Simulation summary

- CaMo2O4 (space group I-4m2, #119): r2SCAN meta-GGA calculated E_g 0.65 eV
- Ca2AuAs (space group Fm-3m, #225): PET-OMAD, harmonic (on a structure that the potential relaxed and DFT didn't) MLIP-predicted lowest ω_opt(Γ) (< 0 if imaginary) 69 cm⁻¹, MLIP highest zone-center phonon frequency without the non-analytical correction 193 cm⁻¹, lowest phonon frequency at cell-doubling wavevectors from a machine-learning potential (negative if imaginary) 38 cm⁻¹, MLIP minimum phonon frequency ω_min (negative if imaginary, otherwise 0) 0 cm⁻¹, maximum phonon frequency (machine-learning potential) 234 cm⁻¹, average phonon frequency from a machine-learning interatomic potential 120 cm⁻¹
- HgAs2O6 (space group P63/mcm, #193): r2SCAN meta-GGA density 7.15 g/cm^3, energy above the convex hull of competing phases -53 meV per atom, cohesive energy 3.72 eV per atom
- In2BPSb2 (space group I-4m2, #119): PET-OMAD-S (machine-learned potential) c44 37.03 GPa, Poisson's ratio from the Hill-averaged bulk and shear moduli 0.311, empirically predicted hardness H_V 4.068 GPa, polycrystalline longitudinal sound velocity 4.182 km/s, isotropic aggregate V_S 2.191 km/s, θ_D^el 248.2 K
- MoBTe3 (space group P-3m1): r2SCAN+D4 average volume per atom 23.9 A^3/atom
- Mo2AlSi2 (space group I4/mmm, #139): r2SCAN meta-GGA largest site-resolved magnetic moment 0.48 μ_B, magnetization 0.23 T, magnitude of the spin polarisation P at the Fermi energy 6 %, energy by which FM order is favored over the best competing order 7.2 meV per magnetic atom
- Y2InN3 (space group P-3m1, #164), on the lattice of Sc2InN3: SCAN calculated E_g 1.47 eV
- KSrPo3 (space group Cmcm, #63), no spin: r2SCAN+rVV10 calculated E_g 0.00 eV
- GdPd6Pt2Bi (space group Amm2): PET-OMat, quasi-harmonic to first order (on a structure that the potential relaxed and DFT didn't) direction-averaged linear CTE at room temperature (MLIP) 13.4 ppm/K, MLIP-predicted coefficient of thermal expansion α_a at room temperature 8.4 ppm/K, linear thermal expansivity parallel to b at room temperature (machine-learned force field) 9.8 ppm/K, coefficient of linear thermal expansion parallel to c at room temperature (machine learning force field) 22.0 ppm/K
- NaInAl2Te4 (space group I422): r2SCAN with spin-orbit coupling r2SCAN spin splitting at the valence band maximum 218 meV, r2SCAN spin splitting at the conduction band minimum 49 meV, valley splitting Δ_v of the valence band edge at the r²SCAN level 218 meV
- layered LiFeO2 (space group R-3m), double counting: following, kelvin: 600: PBEsol+DMFT at 600 K, paramagnetic DMFT spectral gap in the paramagnetic state 4.3 eV, largest dynamically screened local magnetic moment along a single axis in the paramagnetic phase (DMFT) 4.7 μ_B, maximum instantaneous local moment along a single axis (DMFT) 4.74 μ_B
- MnHfF6 (space group R-3, #148): r2SCAN+U largest site-resolved magnetic moment 4.28 μ_B, magnetization 0.00 T, energy by which FM order is favored over the best competing order -1 meV per magnetic atom
- CsNi8Bi8 (space group Cmmm, #65): r2SCAN+rVV10 E_f 0.07 eV per atom
- EuPdPt (space group Cmcm): r2SCAN meta-GGA shear modulus G 44 GPa, Young's modulus 118 GPa
- K4Na5Lu9O18 (space group C2/m, #12): r2SCAN meta-GGA average volume per atom 14.2 A^3/atom
- YbPdCd (space group P-62m, #189): r2SCAN meta-GGA average volume per atom 21.6 A^3/atom
- CaCo3 (space group R-3m): r2SCAN meta-GGA density 6.05 g/cm^3, energy above the convex hull of competing phases 121 meV per atom, cohesive energy 3.94 eV per atom, total DOS at the Fermi energy 0.54 per eV per atom
- NaMgAs (space group P4/nmm): DFT (PBEsol) c44 16.00 GPa, Poisson's ratio from the Hill-averaged bulk and shear moduli 0.250, polycrystalline longitudinal sound velocity 4.624 km/s, isotropic aggregate V_S 2.669 km/s, θ_D^el 311.4 K
- CsLiAg2Po2 (space group C2/m): r2SCAN+rVV10 average volume per atom 31.0 A^3/atom
- LiNi3B2 (space group Imma): r2SCAN meta-GGA average volume per atom 9.6 A^3/atom
- BiSbTe3 (space group P2/m, #10), 2D slab, 2 layers: r2SCAN+D3(BJ) cleavage energy E_cl 0.32 J m-2
- Sr2Fe2O5 (space group I4/mmm, #139): r2SCAN+rVV10 average volume per atom 13.3 A^3/atom; vs measured: Sr2Fe2O5 (Ima2): volume = 13.57 Å³/atom (diffraction)
- Zr6ReBi2 (space group P-62m, #189): DFT (PBEsol) E_f -0.34 eV per atom
- TiTaNb2 (space group P4mm, #99): DFT (PBEsol) density 9.979 g/cm^3, nearest-neighbor distance averaged over all atoms 2.813 Å, a-axis length 3.260 Å, unit cell dimension c 6.492 Å, average distance from the Nb site to its first coordination shell 2.933 Å
- Ba2SeS (space group P4/mmm, #123): DFT-LDA isotropic aggregate V_S 2.284 km/s, θ_D^el 237.0 K
- Y3ScNi4Bi4 (space group P-43m, #215): PET-OMAD-S (machine-learned potential) average volume per atom 21.2 A^3/atom
- WC-type zirconium monotelluride, -2.4% uniaxial strain along [0001]: PET-OMAD-S (machine-learned potential) average volume per atom 23.3 A^3/atom; vs measured: unstrained ZrTe (P-6m2): volume = 23.68 Å³/atom (diffraction)
- CaCoNi3B (space group P6/mmm, #191): r2SCAN meta-GGA largest site-resolved magnetic moment 1.95 μ_B, magnetization 0.01 T, magnitude of the spin polarisation P at the Fermi energy 14 %, energy by which FM order is favored over the best competing order -115 meV per magnetic atom
- ZrMoTc2 (space group Fm-3m, #225): r2SCAN meta-GGA magnetization M 0.00 μB per atom
- BaPaUO6 (space group P4/nmm): r2SCAN meta-GGA (remark: the magnetic order is undecided) largest site-resolved magnetic moment 0.88 μ_B, magnetization 0.07 T, energy by which FM order is favored over the best competing order 0.0 meV per magnetic atom
- YGeSbO6 (space group P312, #149): a calculation of effective masses (r2SCAN on HSE06's structure, without spin-orbit coupling) hole effective mass in the lightest direction 2.79 m_e, largest principal effective mass of holes 6.87 m_e, energy separation to the next band at the valence band maximum 0.23 eV, minimum CB to CB+1 separation ΔE_min around the CBM 2.50 eV, minimum VB1–VB2 splitting over states near the VBM 0.00 eV, absolute CBM offset between spin channels 0.00 eV
- ceria (CeO2) (space group Fm-3m): DFT (PBEsol) (remark: without LO-TO splitting) highest phonon wavenumber at q = 0 (without LO–TO splitting) 435 cm⁻¹; vs measured: highest zone-centre phonon = 465 cm⁻¹ (fluorite)